compound  symmetry  case  method  remark  result  observed
YFeAsN  Cmcm  -  r²SCAN  -  formation energy -0.91 eV per atom  -
Zr5Si3S  P63/mcm  -  GGA-PBEsol  -  formation energy -1.14 eV per atom  -
rock-salt ScSb  Fm-3m  -  GGA-PBE  -  volume per atom 25.5 Å3/atom  volume 24.87 Å³/atom (diffraction)
BeTi6Ge2  P-62m  -  r²SCAN  -  crystal density 5.22 g/cm3  -
Li3Br2Cl  Cmc21  -  r²SCAN+rVV10  -  magnetization M 0.00 Bohr magnetons per atom  -
LuRu2Si2  I4/mmm  -  isotropic Eliashberg theory in r²SCAN  -  superconducting critical temperature Tc from the isotropic Eliashberg equations 0.0 K  -
BiPd6La  Fm-3m  -  r²SCAN  -  magnetization M 0.00 Bohr magnetons per atom  -
ZrHf2C2N  P-3m1  on the lattice of Hf2TaC2N  GGA-PBEsol  -  phonon-limited in-plane resistivity ρab at 300 K 7.644 μΩ-cm; phonon-limited electrical resistivity ρc at 300 K 12.16 μΩ-cm; electron-phonon coupling parameter 0.268; average distance an electron travels between collisions at 300 K 17.86 nm  -
γ-TiAl  P4/mmm  -  r²SCAN  -  ρλ perpendicular to the c-axis 8.533 10⁻¹⁶ Ω m²; out-of-plane (c-axis) ρλ product 10.71 10⁻¹⁶ Ω m²  -
InAgAu  F-43m  -  PBE+SOC  doubtful: it includes the strain energy of another functional's geometry  formation energy -0.07 eV per atom  -
ferroselite (FeSe2)  -  +1% uniaxial strain along [001]  GGA-PBEsol  -  energy relative to the unstrained structure 1.023 meV/atom; uniaxial normal stress (compression negative) 2.162 GPa  -
sinoite (Si2N2O)  -  +1.2% biaxial strain in the (010) plane  GGA-PBEsol  -  static εr 6.3  unstrained Si2N2O (orthorhombic, Cmc21): static permittivity 6.1 (ceramic, sintered with Li2O additive)